Computed values

r²SCAN predicts that La5YIn4 (P4/mmm) (remark: metallic, and in good metals electrons carry most of the heat) has a Pugh's ductility index (B/G) of 2.20, a longitudinal sound velocity of 3.39 km s⁻¹, a transverse elastic wave velocity v<sub>t</sub> of 1.81 km s⁻¹, an average elastic wave velocity v<sub>m</sub> of 2.02 km s⁻¹, a θ<sub>D</sub> of 189 K and a minimum phonon thermal conductivity of 0.38 W/(m K).
r2SCAN+rVV10 predicts that AgCdGaTe3 (Cm) has a V/N of 31.7 Å³/atom.
r2SCAN+rVV10 shifted to the HSE06 gap gives TlBr5 (Cm) a long-wavelength refractive index of 2.24, an electronic contribution to the dielectric constant of 5.03, an index of refraction n for 589 nm light of 2.43, a long-wavelength refractive-index anisotropy of 0.766, a refractive-index anisotropy at 589 nm of 0.986 and a threshold energy for direct absorption of 1 per micrometer of 2.92 eV.
r²SCAN gives K<sub>2</sub>B<sub>4</sub>O<sub>5</sub>(OH)<sub>4</sub> (Pbcn) a V/N of 10.8 Å³/atom. As measured, it has a volume of 10.72 Å³/atom (296 K, diffraction).
EAM (force field) predicts that the (11-20) surface of PtNi2Cu3 (P-6m2) (5.2 Å film) has a surface energy γ of 2.05 J/m2.
LDA gives NiSi2 (Fm-3m) a V/N of 12.7 Å³/atom. Experiment gives it a volume of 13.17 Å³/atom (diffraction).
r²SCAN predicts that Ge<sub>2</sub>SiS<sub>6</sub> (Ibam) has an average electron effective mass of 0.77 m0.
r²SCAN gives HfMnAl (Imma) (remark: With all its spins parallel, the crystal lies 8.7 meV per spin above this order in r2SCAN, which is far less than in the model. So its spins don't follow the model, and none of these values can be relied on) an average Mn spin magnetic moment within the atomic sphere of 3.24 μ_B.
r2SCAN+rVV10 gives NbOI<sub>3</sub> (C2) a V<sub>zz</sub> at the Nb nucleus of -22.0 ×10²¹ V/m², a Nb quadrupolar asymmetry parameter η<sub>Q</sub> of 0.16, a size of the Nb NMR quadrupolar coupling C<sub>Q</sub> of 170 MHz, a highest-frequency Nb NQR line of 28.3 MHz, a V<sub>zz</sub> at the O nucleus of -1.96 ×10²¹ V/m² and an O quadrupolar asymmetry parameter η<sub>Q</sub> of 0.24.
r2SCAN+U predicts that CaMnAs<sub>2</sub>O<sub>7</sub> (P2<sub>1</sub>/c) has a first-neighbor distance r(As–O) of 1.66 Å, a first-neighbor distance r(Mn–O) of 2.06 Å and a first-neighbor distance r(Ca–O) of 2.32 Å.
r²SCAN predicts that CuP<sub>2</sub> (P2<sub>1</sub>/c) (temp. 600 K) has a third- to second-order force ratio F<sub>3</sub>/F<sub>2</sub> in percent at classical thermal displacements of 25, a four-phonon percentage of the total scattering rate of heat-carrying phonons of 32 and an off-diagonal contribution to lattice thermal conductivity in percent of 18.
CHGNet 0.3.0 (machine-learned potential) predicts that CrB-type ScSi (Cmcm) has a lowest zone-center optical phonon frequency (negative if imaginary) of 79.39 cm⁻¹.
r²SCAN predicts that ZrTi7N8 (Fm-3m) has a root-mean-square displacement of Zr along one axis at 298 K of 0.049 Å, a root-mean-square displacement of Ti along one axis at 298 K of 0.060 Å and a root-mean-square displacement of N along one axis at 298 K of 0.058 Å.
r2SCAN+rVV10 with HSE06 band edges gives trigonal BaZnO<sub>2</sub>(10-10) on a tetragonal Bi<sub>2</sub>O<sub>2</sub>Se(101) substrate a VBO (BaZnO<sub>2</sub> − Bi<sub>2</sub>O<sub>2</sub>Se) of -0.75 eV.
r2SCAN + spin-orbit coupling predicts that Na<sub>4</sub>AgF<sub>5</sub> (Immm) has a VB spin splitting of 0.00 meV, a valence-band spin-splitting constant of 0.00 eV Å, a conduction-band spin splitting of 0.00 meV and a coefficient α of the linear-in-k spin splitting in the conduction band of 0.00 eV Å.
r2SCAN+rVV10 predicts that a small hole polaron in Sr<sub>2</sub>ZnP<sub>2</sub> (Ibam) (remark: no self-trapped carrier was found) has an E<sub>trap</sub> of 0.00 eV.
MACE-MPA-0+D3(BJ) (machine-learned potential) gives Si2Se3S (P21) a G<sub>VRH</sub> of 9.77 GPa, a Hill Young's modulus E<sub>H</sub> of 24.68 GPa, a highest Γ-point phonon frequency of the simulation cell of 478.6 cm⁻¹, an enthalpy of mixing ΔH<sub>mix</sub> from the P21/c end members SiS<sub>2</sub> and SiSe<sub>2</sub> of 8.996 meV per atom and a Voigt-Reuss-Hill Poisson ratio ν<sub>VRH</sub> of 0.263.
r²SCAN gives the phosphorus–vacancy complex (P<sub>C</sub>–V<sub>C</sub>) in 4H-SiC a metastable (1+/0) level relative to the valence band maximum of 1.80 eV and a metastable (0/1-) level relative to the valence band maximum of 1.81 eV.
r2SCAN+SOC predicts that WGe<sub>2</sub> (I4/mmm) (uniaxial [100] strain of -0.75%) has a V/N of 15.0 Å³/atom.
r²SCAN gives Ga<sub>2</sub>AsSb(110) covered by Hf<sub>3</sub>Si<sub>2</sub> an areal energy density of the interface of 0.73 J/m2.
GAM gives Li<sub>2</sub>HSbS<sub>4</sub> (P1) a calculated lowest direct bandgap of 2.311 eV.
r²SCAN gives BaSF<sub>6</sub> (C2) a calculated band gap E<sub>g</sub> of 4.78 eV.
r²SCAN predicts that Hf<sub>2</sub>NiGe<sub>2</sub> (C2/m) has a D(E<sub>F</sub>) with spin-orbit interaction of 0.52 per eV per atom.
r²SCAN predicts that CaAl2P2 (P63/mmc) has an average Bader volume of Ca of 13.4 Å3, an average Bader volume of Al of 9.8 Å3 and an average Bader volume of P of 33.9 Å3.